Computed values

L10 NiCu (P4/mmm) by r2SCAN with spin–orbit coupling => spin magnetisation 0.20 T
NaPbBiO3 (P21/m) by r2SCAN+rVV10 => electron mass within layers 0.68 m_e, electron density of states mass 1.7 m_e, effective density of conduction states at 300 K 5.4e+19 per cm³, distance to the next conduction band 0.35 eV, hole mass 2.8 m_e, hole mass within layers 2.8 m_e
Co3(PO4)2·H2O (P21/c) by HSE06 => sizes of the largest moments within atomic spheres (Co) 2.64 μB
MgSc2TaS6 (P-1), no spin by r2SCAN+rVV10 => calculated least direct gap 0.42 eV
AsOFCl2 (P21/c), at 2 GPa by r2SCAN+D3(BJ) => lattice constant a 8.977 Å, lattice constant b 5.536 Å, lattice constant c 8.865 Å, density 3.062 g/cm³, mean distance to the nearest neighbour 1.826 Å, shortest distance from O to its first shell of neighbours 1.618 Å
Y3AgGa2 (P4/mmm) by r²SCAN => reflectance (450 nm) 61 %, reflectance (550 nm) 60 %, reflectance (633 nm) 59 %, reflectance (650 nm) 59 %
SrCa2Ga2 (I4/mmm), (100) surface, 12.1 Å film by r²SCAN => mean distance to the nearest neighbour 2.884 Å, distance between the film's outermost nuclei 10.55 Å, shortest distance between two atoms 2.337 Å
Gd2TiO5 (Pnma) by r²SCAN => elastic constant (C44) 92.3 GPa, elastic constant (C55) 56.8 GPa, elastic constant (C66) 70.6 GPa
MgPt2Au (I4/mmm) by r²SCAN => colour CIELAB (L*) 80, colour CIELAB (a*) 2, colour CIELAB (b*) 3, colour CIELAB (C*) 4
Ba2Zn2P3 (C2/m), at 300 K by r2SCAN+rVV10 => median free path (heat carriers) 17 nm, median speed (heat carriers) 2.3 km/s, median lifetime (heat carriers) 7.0 ps
Cu6MoO8 (Pm-3) by r2SCAN+U => shear modulus 42.7 GPa, Young's modulus 118 GPa, Poisson ratio 0.38, density 6.25 g/cm³, hydrostatic bulk modulus 167 GPa, universal anisotropy index 6.3
ThNCl (P4/nmm) by r²SCAN => energy above hull 0.0 meV/atom, cohesive energy 6.45 eV/atom, density 7.98 g/cm³, formation energy with spin-orbit coupling -2.435 eV/atom
MgMnF4 (C2/c) by r2SCAN+U => mean spins with what they induce (Mn) 5 μB
Pd3Au2Sn (Cmmm) by r²SCAN => field gradient Vzz (Sn) 2.06 ×10²¹ V/m², field gradient's asymmetry (Sn) 0.34
In(001) [I4/mmm]/LaBi(100) [Fm-3m] interface by r2SCAN+rVV10 => work of separation 0.890 J/m², shortest distance across 3.53 Å, contact potential 0.271 eV
Mn2O3 (R-3) by LDA => largest spin moment on one atom 4.904 μB; vs expt.: Mn2O3 (Pbca): ordered moment 3.1 μB (for Mn, 2 K, neutron powder diffraction)
Rb2Pd3Se4 (Fddd), interstitial hydrogen atom by HSE06 => transition level above valence band (+1/0) 1.08 eV, transition level below conduction band (+1/0) 0.55 eV
Eu3Ni6Si2 (Im-3m) by r²SCAN => mean Bader charge (Eu) 1.10 e, mean Bader charge (Ni) -0.43 e, mean Bader charge (Si) -0.33 e
Sr6Ga5N (R-3c) by r²SCAN => volume 27.6 Å³/atom
TiVMo2N4 (P-6m2), carbon dopant on a nitrogen site (next to 3 Mo and 3 V), 1 in 16 by r2SCAN+SOC => substitution energy 1.42 eV
ordered Zn6Ga0.5Al1.5Sb4Te5 (P21212) by r2SCAN+rVV10 => energy of formation -0.35 eV/atom
L12 FePd3 by rVV10 => density of states within about 0.4 eV of the Fermi level 1.054 states/eV per atom, spin polarisation near the Fermi level -53.66 %, largest spin moment on one atom 3.205 μB; vs expt.: ordered moment 2.86 μB (Cu3Au type, for Fe)
CsSrVI6 (C2) by HSE06 => calculated band gap 2.09 eV
Ba7PdAu4 (Cm) by r²SCAN (remark: metallic, and in good metals electrons carry most of the heat) => bulk over shear modulus 2.39, longitudinal sound speed 2.37 km/s, transverse sound speed 1.23 km/s, mean sound speed 1.38 km/s, Debye temperature 120 K, minimum lattice thermal conductivity 0.23 W/(m K)